Computed values

crystal	symmetry	case	functional	remark	result	lab value
Zr2ON2	P1, no. 1	-	r2SCAN	-	formation energy from the elements -2.40 eV/atom	-
GdOCl	P4/nmm, no. 129	for T = 600 K	r2SCAN	-	a-axis lattice thermal conductivity 3.6 W m-1 K-1; lattice contribution to the b-axis thermal conductivity 3.6 W m-1 K-1; κ_lat (c axis) 0.77 W m-1 K-1	-
CuAl	P21/m, no. 11	-	r2SCAN	-	resistivity temperature coefficient α at 300 K 0.38 % per K; electrical resistivity at 77 K 0.90 μΩ cm; 300 K resistivity of a 8 nm line along the most conductive of the three axes 19 μΩ cm; current-weighted MFP at 300 K 21 nm; τ_Drude (300 K) 19 fs; electronic contribution to the thermal conductivity at 300 K (Wiedemann–Franz law) 110 W m-1 K-1	-
AgMnIn2Te4	Fmm2, no. 42	-	r²SCAN+rVV10	-	stiffness matrix element C44 17.7 GPa; stiffness matrix element C55 14.0 GPa; stiffness matrix element C66 9.6 GPa	-
CdAs2	I4122, no. 98	electrons in the conduction band	HSE06+SOC	-	peak τ-scaled power factor σS²/τ at 300 K 4.8 ×10¹⁰ W/(m K² s); peak τ-scaled power factor σS²/τ at 600 K 15 ×10¹⁰ W/(m K² s); peak τ-scaled power factor σS²/τ at 900 K 29 ×10¹⁰ W/(m K² s)	-
TaNbCS2	P3m1, no. 156	-	r²SCAN+rVV10	-	interband imaginary permittivity ε″ at 3 eV 13; interband imaginary permittivity ε″ at 5 eV 11	-
GaSeI	Pca21, no. 29	-	r²SCAN+rVV10 shifted to the HSE06 gap	-	a-axis refractive index at 589 nm 2.43; refractive index along the b axis at 589 nm 2.54; refractive index nc at 589 nm 2.54	-
NdP5	P21/m, no. 11	for T = 600 K	r2SCAN	-	κL ∥ a (within one 100 nm grain) 1.6 W m-1 K-1; lattice thermal conductivity κL of an individual 100 nm crystallite along the b axis 2.9 W m-1 K-1; lattice thermal conductivity along the c axis within a single 100 nm grain 2.2 W m-1 K-1	-
Ho4NiB14	P4/mnc, no. 128	-	r2SCAN	-	DOS(EF) 0.12 per eV per atom	-
BaY2O4	Pnma, no. 62	vacant O site, on the 4c site with fractional coordinates (0.07, 0.25, 0.57)	r²SCAN with HSE06 band edges	further charges may be stable	(+/2+) defect level above the top of the valence band 3.07 eV; (+/2+) defect level below the bottom of the conduction band 1.77 eV; (0/+) defect level above the top of the valence band 4.26 eV; donor ionization energy (0/+) 0.58 eV	-
Rb2UBr6	Fm-3m, no. 225	-	r2SCAN	doubtful	near-Fermi-level density of states (DOS, window half-width ≈ 0.2 eV) 0.918 states/eV per atom; near-EF spin polarization 100 %	-
MgZn4Te5	P3m1	-	r²SCAN+rVV10	-	bulk modulus 49 GPa	-
La2YAl3	Cmmm, no. 65	-	r2SCAN	-	average Bader volume per La atom 25.2 Å3; average Bader volume per Y atom 18.1 Å3; average Bader volume per Al atom 29.6 Å3	-
NaCrZr2F11	C2/m	-	r²SCAN+U	-	average Bader volume per Na atom 8.6 Å3; average Bader volume per Cr atom 10.3 Å3; average Bader volume per Zr atom 9.5 Å3; average Bader volume per F atom 16.0 Å3	-
Ti2Sn	P63/mmc, no. 194	-	r²SCAN-L	-	near-Fermi-level density of states (DOS, window half-width ≈ 0.4 eV) 0.888 states/eV per atom	-
rock salt TaC	Fm-3m, no. 225	ε_biax = -3.6% in the (111) plane, all other strains zero	HSE12	-	calculated energy band gap 0.00 eV	-
CaLaInAl	F-43m, no. 216	-	r2SCAN	-	unscreened Drude plasma energy 4.52 eV; lowest plasmon energy 11.84 eV; −ε1/ε2 at 633 nm 0.07; percentage of solar radiation absorbed by an opaque slab 39 %; T_vis of a 10 nm film 16 %; interband ε2 averaged over 800–2500 nm 19	-
Y3Ag2Al7	R-3m, no. 166	-	r2SCAN	-	silver electric field gradient (Vzz) -2.85 ×10²¹ V/m²; EFG asymmetry parameter η at the Ag site 0.00	-
BaZn2H6	C2/m, no. 12	-	HSE06	-	calculated Eg^dir 4.02 eV; calculated band gap with SOC 3.16 eV	-
KCe2Ag3S6	C2/m	-	r²SCAN+SOC	-	hole-band spin splitting 0.00 meV; spin-splitting coefficient αVB 0.00 eV Å; conduction-band spin splitting 0.00 meV; k-linear conduction-band spin-splitting coefficient 0.00 eV Å	-
sodalite-type Mg4P6N12S	-	N on the S site	r²SCAN with HSE06 band edges	-	acceptor ionization energy (-/0) 1.78 eV; (-/0) defect level below the bottom of the conduction band 4.57 eV	-
Fe2Ni9Sb	P4/mmm	-	r2SCAN	-	ωp 2.40 eV; vF,rms 2.20 ×10⁵ m/s; λ × ρ0 22.8 ×10⁻¹⁶ Ω m²; lowest Drude plasma frequency 1.10 eV; max. plasma freq. 2.83 eV; resistivity–mean free path product along the best axis 17.0 ×10⁻¹⁶ Ω m²	-
ScInS3	Fddd, no. 70	-	r2SCAN	-	optical dielectric constant calculated with r2SCAN 7.05	-
MoPt2-type VPt2	-	single point on the r2SCAN geometry	RPA	-	formation energy from the elements -0.58 eV/atom	formation enthalpy -111.6 kJ/mol (direct synthesis calorimetry at 1473 K)
amorphous Ge–Te–Se (32 at.% Ge, 40 at.% Te and 28 at.% Se)	-	-	r²SCAN with HSE06's shift	a learned potential made the glass	index of refraction at 1550 nm 3.565	-
P63/mmc GaSe(0001) deposited on F-43m AlP(111)A	-	-	r²SCAN+rVV10	-	W_sep 0.442 J m-2; shortest interatomic distance across the interface 2.78 Å; interface dipole (ID) -0.638 eV	-
BaLaMg2Sn2	P-3m1, no. 164	-	r2SCAN	-	total DOS at the Fermi energy calculated with SOC 0.51 per eV per atom	-
Y3PS2	P-3m1, no. 164	(10-10) facet, t_film = 13.5 Å	r2SCAN	-	electron work function 3.37 eV	-
La2Ir9Al16	Immm, no. 71	-	r2SCAN	-	closest Ir–Al contact distance 2.45 Å; closest La–Al contact distance 3.23 Å	-
CuPtS4	C2/c	-	HSE06	-	calculated Eg^dir 0.96 eV	-
TiTaGaN	P-6m2, no. 187	-	r2SCAN	-	bulk modulus 197 GPa	-
Mg2CoNb2O8	C2/c, no. 15	-	r²SCAN+U	-	density 4.86 g cm⁻³; decomposition energy ΔEd (compound minus competing phases) 15 meV per atom	-